First-principles data

Rb7CuPu8Cl48 (rubidium copper plutonium chloride) (P3); r2SCAN+U (remark: the magnetic order is undecided); largest atomic moment 3.41 μB; magnetisation 0.00 T; lead of parallel spins over the best other order 0.0 meV per magnetic atom
Ge2MoN4 (Imma); r2SCAN meta-GGA; largest atomic moment 0.73 μB; magnetisation 0.00 T; size of the spin polarisation at Fermi level 0.00 %; lead of parallel spins over the best other order -51 meV per magnetic atom
Sc-In-Ga compound Sc4InGa (P-6m2); r2SCAN meta-GGA (remark: the magnetic order is undecided); largest atomic moment 0.40 μB; magnetisation 0.17 T; size of the spin polarisation at Fermi level 80 %; lead of parallel spins over the best other order 2 meV per magnetic atom
MgFeAg2 (Fm-3m); r2SCAN meta-GGA; largest atomic moment 3.19 μB; magnetisation 0.00 T; size of the spin polarisation at Fermi level 0.00 %; lead of parallel spins over the best other order -14 meV per magnetic atom
Sn15ReTe16 (tin rhenium telluride) (R3m); r2SCAN+rVV10 (remark: the magnetic order is undecided); largest atomic moment 0.65 μB; magnetisation 0.01 T; size of the spin polarisation at Fermi level 50 %; lead of parallel spins over the best other order 0.0 meV per magnetic atom
Sc-Ti-Mn compound ScTiMn4 (R3m); r2SCAN meta-GGA (remark: the magnetic order is undecided); largest atomic moment 3.15 μB; magnetisation 0.46 T; size of the spin polarisation at Fermi level 12 %
BaTi2O4 (barium titanium oxide) (P4/mmm); r2SCAN+U; largest atomic moment 0.51 μB; magnetisation 0.00 T; size of the spin polarisation at Fermi level 5 %; lead of parallel spins over the best other order -30 meV per magnetic atom
Zn3FeO4 (Pm); r2SCAN+U; largest atomic moment 3.31 μB; magnetisation 0.00 T; lead of parallel spins over the best other order -46 meV per magnetic atom
BaCo2NbN3 (barium cobalt niobium nitride) (P-4m2); r2SCAN meta-GGA; largest atomic moment 1.71 μB; magnetisation 0.00 T; size of the spin polarisation at Fermi level 0.00 %; lead of parallel spins over the best other order -14 meV per magnetic atom
MoIn32Sn15Te16 (molybdenum indium tin telluride) (P-4); r2SCAN+rVV10; largest atomic moment 2.18 μB; magnetisation 0.00 T; lead of parallel spins over the best other order -8 meV per magnetic atom
Fe2AlSb (iron aluminum antimonide) (R-3m); r2SCAN+rVV10 (remark: the magnetic order is undecided); largest atomic moment 2.62 μB; magnetisation 0.83 T; size of the spin polarisation at Fermi level 19 %; lead of parallel spins over the best other order 0.0 meV per magnetic atom
Gd5Ge3C (P6_3/mcm); r2SCAN meta-GGA; largest atomic moment 7.21 μB; magnetisation 0.00 T; size of the spin polarisation at Fermi level 0.00 %; lead of parallel spins over the best other order -5 meV per magnetic atom
NbV2Se3 (niobium vanadium selenide) (Cmcm); r2SCAN+rVV10; largest atomic moment 2.34 μB; magnetisation 0.00 T; lead of parallel spins over the best other order -177.6 meV per magnetic atom
CaMnGeO4 (Pnma); r2SCAN+U; largest atomic moment 4.28 μB; magnetisation 0.00 T; lead of parallel spins over the best other order -4 meV per magnetic atom
Ag2RhHfO5 (silver rhodium hafnium oxide) (P2_1/m); r2SCAN meta-GGA; largest atomic moment 0.49 μB; magnetisation 0.00 T; lead of parallel spins over the best other order -3 meV per magnetic atom
NiCo3S4 (R-3m); r2SCAN+rVV10; largest atomic moment 1.66 μB; magnetisation 0.00 T; size of the spin polarisation at Fermi level 0.00 %
Ti2TaFe4Ru2Ge3 (I4/mmm); r2SCAN meta-GGA; largest atomic moment 1.13 μB; magnetisation 0.00 T; size of the spin polarisation at Fermi level 0.00 %; lead of parallel spins over the best other order -60 meV per magnetic atom
FeRh3O6 (iron rhodium oxide) (R3); r2SCAN+U; largest atomic moment 3.89 μB; magnetisation 0.00 T; lead of parallel spins over the best other order -2 meV per magnetic atom
L10 MnGa; r2SCAN meta-GGA; largest atomic moment 3.44 μB; magnetisation 0.00 T; size of the spin polarisation at Fermi level 0.00 %; lead of parallel spins over the best other order -73 meV per magnetic atom; vs experiment: MnGa (L1_0, P4/mmm): saturation magnetisation 0.78 T
Cu2MnAl Heusler alloy (Fm-3m); r2SCAN meta-GGA; largest atomic moment 3.73 μB; magnetisation 0.86 T; size of the spin polarisation at Fermi level 9 %; lead of parallel spins over the best other order 96 meV per magnetic atom; vs experiment: ordered moment 4 μB (Heusler, for Mn), saturation magnetisation 0.912 T (0 K)
CaWF6 (calcium tungsten fluoride) (R-3); r2SCAN+U (remark: the magnetic order is undecided); largest atomic moment 0.96 μB; magnetisation 0.18 T; lead of parallel spins over the best other order 0.0 meV per magnetic atom
Sc3C (scandium carbide) (R-3m); r2SCAN+rVV10; largest atomic moment 0.66 μB; magnetisation 0.00 T; size of the spin polarisation at Fermi level 0.00 %; lead of parallel spins over the best other order -28 meV per magnetic atom
Ag32Sn7WSe32 (silver tin tungsten selenide) (Cm); r2SCAN+rVV10 (remark: the magnetic order is undecided); largest atomic moment 0.99 μB; magnetisation 0.01 T; lead of parallel spins over the best other order 0.0 meV per magnetic atom
V-Mo-Mn compound V4MoMn (P4/mmm); r2SCAN meta-GGA; largest atomic moment 2.16 μB; magnetisation 0.00 T; size of the spin polarisation at Fermi level 0.00 %
FeScO3 (iron scandium oxide) (P6_3/mmc); r2SCAN+U; largest atomic moment 3.81 μB; magnetisation 0.00 T; lead of parallel spins over the best other order -217 meV per magnetic atom; vs experiment: FeScO3 (R3c): ordered moment 3.71 μB (for Fe, 5 K, neutron powder diffraction)
DyNiPtO4 (P4/mmm); r2SCAN+U (remark: 4f moments left out); largest atomic moment 1.03 μB; magnetisation 0.05 T; size of the spin polarisation at Fermi level 59 %; lead of parallel spins over the best other order 9 meV per magnetic atom
Sr3NdGe4O12 (Ia-3); r2SCAN+rVV10 (remark: 4f moments left out); largest atomic moment 0.19 μB; magnetisation 0.00 T; lead of parallel spins over the best other order -32 meV per magnetic atom
FeSb2O(CO2)F11 (P1); r2SCAN+U+rVV10; largest atomic moment 3.83 μB; magnetisation 0.00 T; lead of parallel spins over the best other order -4 meV per magnetic atom
Ti-W-Fe compound Ti2W7Fe (P4/mmm); r2SCAN meta-GGA (remark: the magnetic order is undecided); largest atomic moment 2.00 μB; magnetisation 0.03 T; size of the spin polarisation at Fermi level 26 %; lead of parallel spins over the best other order 1.7 meV per magnetic atom
Mn13O16(PO4)2 (I212121); r2SCAN+U; largest atomic moment 4.23 μB; magnetisation 1.48 T; lead of parallel spins over the best other order 7 meV per magnetic atom
Cu(BF4)F (P2_1/c); r2SCAN meta-GGA; largest atomic moment 0.75 μB; magnetisation 0.00 T; lead of parallel spins over the best other order -22 meV per magnetic atom
Y4InN3 (yttrium indium nitride) (Cmcm); r2SCAN meta-GGA (remark: the magnetic order is undecided); largest atomic moment 0.07 μB; magnetisation 0.04 T; size of the spin polarisation at Fermi level 25 %